With DFT (PBEsol), we obtain for MgCdZn2S4 (I-42m) (+1.5% uniaxial strain along [110], other dimensions held) a frequency of the lowest Γ-point optical mode (negative values denote imaginary frequencies) of 74.90 cm^-1, an average high-frequency dielectric constant of 5.594 and a polarization-averaged long-wavelength refractive index of 2.365.
With PET-OMAD-S (machine-learned potential), we obtain for LiAg3I4 (I-42m) a frequency of the lowest Γ-point optical mode (negative values denote imaginary frequencies) of 25.77 cm^-1.
Calculations on TiWS2Te2 (P-6m2) (-2% uniaxial strain along [11-20]) with r²SCAN+rVV10 yield a frequency of the lowest Γ-point optical mode (negative values denote imaginary frequencies) of 27.67 cm^-1.
Calculations on Co2Pt7 (Fmmm) with DFT (PBEsol) yield a frequency of the lowest Γ-point optical mode (negative values denote imaginary frequencies) of 83.36 cm^-1.
Calculations on NiCuAl2 (P4/mmm) (lattice parameters set to NiPtAl2 values) with BEEF-vdW yield a frequency of the lowest Γ-point optical mode (negative values denote imaginary frequencies) of 109.4 cm^-1.
Calculations on CsGeTeS2 (P1) (lattice parameters set to CsSnTeS2 values) with DFT (PBEsol) yield a frequency of the lowest Γ-point optical mode (negative values denote imaginary frequencies) of 24.13 cm^-1.
Calculations on V4AuC2S (P-6m2) with MACE-MPA-0 (machine-learned potential) yield a frequency of the lowest Γ-point optical mode (negative values denote imaginary frequencies) of 61.33 cm^-1.
Calculations on VNb6Au (Amm2) with PET-MAD-S 1.6 (machine-learned potential) yield a frequency of the lowest Γ-point optical mode (negative values denote imaginary frequencies) of 89.06 cm^-1.
Calculations on Sr2Cu2Al (Immm) with MACE-MPA-0 (machine-learned potential) yield a frequency of the lowest Γ-point optical mode (negative values denote imaginary frequencies) of 79.71 cm^-1.
With DFT (PBEsol), we obtain for Sr2Ir3Cu (R-3m) a frequency of the lowest Γ-point optical mode (negative values denote imaginary frequencies) of 67.31 cm^-1, a basal-plane resistivity due to electron-phonon scattering at room temperature of 70.65 micro-ohm cm, a phonon-limited electrical resistivity ρ_c at room temperature of 300.5 micro-ohm cm, a dimensionless electron–phonon coupling λ_el-ph of 0.914 and an electron mean free path at room temperature of 1.788 nm.
Calculations on NaSr2CsCl6 (R3) with r2SCAN meta-GGA yield a frequency of the lowest Γ-point optical mode (negative values denote imaginary frequencies) of 32.55 cm^-1, an average high-frequency dielectric constant of 2.436, a polarization-averaged long-wavelength refractive index of 1.561 and a birefringence (n_e − n_o) of -0.007.
With r2SCAN meta-GGA, we obtain for Tl2H2I3Br (Fmm2) (+0.5% biaxial strain in the (001) plane) a frequency of the lowest Γ-point optical mode (negative values denote imaginary frequencies) of 18.67 cm^-1.
With HSE06 hybrid DFT, we obtain for Tl2SiSe3 (P-1) ((001) biaxial strain, ε = -0.8%) a frequency of the lowest Γ-point optical mode (negative values denote imaginary frequencies) of 22.83 cm^-1.
With BEEF-vdW, we obtain for PbZrN2 (R-3m) a frequency of the lowest Γ-point optical mode (negative values denote imaginary frequencies) of -102.0 cm^-1.
With SevenNet-0 (machine-learned potential), we obtain for CaZrN2 (R-3m) (at 8 GPa) a frequency of the lowest Γ-point optical mode (negative values denote imaginary frequencies) of 139.3 cm^-1.
Calculations on CdLuNO (Pmma) with DFT (PBEsol) yield a frequency of the lowest Γ-point optical mode (negative values denote imaginary frequencies) of 55.25 cm^-1.
With HSE06 hybrid DFT, we obtain for ZnSc2GeN4 (I-42m) a frequency of the lowest Γ-point optical mode (negative values denote imaginary frequencies) of 167.8 cm^-1.
With PET-OMAD-S (machine-learned potential), we obtain for chalcopyrite zinc germanium diarsenide (I-42d) ((001) biaxial strain, ε = +2.4%) a frequency of the lowest Γ-point optical mode (negative values denote imaginary frequencies) of 72.08 cm^-1.
Calculations on Ca2IrH5 (I4mm) (lattice parameters set to Sr2IrH5 values) with HSE06 hybrid DFT yield a frequency of the lowest Γ-point optical mode (negative values denote imaginary frequencies) of 102.9 cm^-1.
With PET-OMat-S (machine-learned potential), we obtain for PbMg3SSe3 (Pmm2) a frequency of the lowest Γ-point optical mode (negative values denote imaginary frequencies) of 33.78 cm^-1.
Calculations on Ta2WCN2 (Cm) with PET-MAD-S 1.6 (machine-learned potential) yield a frequency of the lowest Γ-point optical mode (negative values denote imaginary frequencies) of 151.6 cm^-1.
With r²SCAN+D3(BJ), we obtain for Mg3AlGaSe6 (R3m) (uniaxially strained by +3% along [1-100]) a frequency of the lowest Γ-point optical mode (negative values denote imaginary frequencies) of 22.58 cm^-1.
With DFT (PBEsol), we obtain for Pd2B (Pnnm) ((100) plane strained biaxially by -3.6%, remaining dimensions unchanged) a frequency of the lowest Γ-point optical mode (negative values denote imaginary frequencies) of 122.7 cm^-1.
With DFT (PBEsol), we obtain for stishovite (silicon dioxide) (P42/mnm) a frequency of the lowest Γ-point optical mode (negative values denote imaginary frequencies) of 216.4 cm^-1, a lattice thermal conductivity at room temperature, averaged over x, y and z of 81.50 W/m·K, an in-plane (⊥ c) lattice thermal conductivity at room temperature of 62.84 W/m·K, a c-axis κ_lat at room temperature of 118.8 W/m·K and an average lattice thermal conductivity of the isotopically pure crystal at room temperature of 83.27 W/m·K. In experiments on it, the thermal conductivity is 80 W/(m K) (single crystal, 295 K, time-domain thermoreflectance).
With DFT (PBEsol), we obtain for CdSbP (C2) (uniaxially strained by +0.5% along [100]) a frequency of the lowest Γ-point optical mode (negative values denote imaginary frequencies) of 45.42 cm^-1.
Calculations on Ti2Mo2C3 (C2/m) (lattice parameters set to Ti2Cr2C3 values) with r2SCAN meta-GGA yield a frequency of the lowest Γ-point optical mode (negative values denote imaginary frequencies) of 172.9 cm^-1.
With AM05, we obtain for ordered Mg0.75Hg0.25Te (P-43m) (uniaxially strained by -1.5% along [001]) a frequency of the lowest Γ-point optical mode (negative values denote imaginary frequencies) of 32.03 cm^-1.
Calculations on B2 NiMn (Pm-3m) (uniaxially strained by +3% along [111]) with DFT (PBEsol) yield a frequency of the lowest Γ-point optical mode (negative values denote imaginary frequencies) of 231.4 cm^-1.
Calculations on ZrTa2Si2 (P4/mbm) with HSE06 hybrid DFT yield a frequency of the lowest Γ-point optical mode (negative values denote imaginary frequencies) of 103.2 cm^-1.
Calculations on SrCoO6Br (P312) (lattice parameters set to SrCoO6I values) with PET-OMat-S (machine-learned potential) yield a frequency of the lowest Γ-point optical mode (negative values denote imaginary frequencies) of 103.6 cm^-1.
Calculations on FrNa2AsSe4 (I-42m) with DFT-LDA yield a frequency of the lowest Γ-point optical mode (negative values denote imaginary frequencies) of 20.75 cm^-1.
With DFT (PBEsol), we obtain for SrCaNI (P-3m1) ((0001) biaxial strain, ε = -1%) a frequency of the lowest Γ-point optical mode (negative values denote imaginary frequencies) of 49.00 cm^-1, an average high-frequency dielectric constant of 5.844, a polarization-averaged long-wavelength refractive index of 2.417 and a birefringence (n_e − n_o) of 0.012.